Experiment gives CsI (Pm-3m) a volume of 47.62 Å³/atom (diffraction). Calculations on cubic CsI [Fm$\bar{3}$m] with DFT (LDA) yield an average volume per atom of 52.1 Å3/atom. With PBEsol+D3(BJ), we obtain for a sheet of rhombohedral BiSbTe$_{3}$ [R3m] (3-layer) a cleaving energy of 0.80 J/m2. With optB86b-vdW, we obtain for cubic Ba [Im$\bar{3}$m] (uniaxial [111] strain of +1.2%) a density of states within about 0.2 eV of the Fermi energy of 1.243 states/eV per atom, a ⟨v$_{F}$⟩ of 3.973 10⁵ m/s, a strain energy per atom of 0.504 meV per atom and a uniaxial stress (+ tensile, − compressive) of 0.280 GPa. Calculations on monoclinic N$_{3}$Sr$_{2}$V [C2/c] with DFT-r2SCAN yield a magnetic moment of 0.00 μB per atom.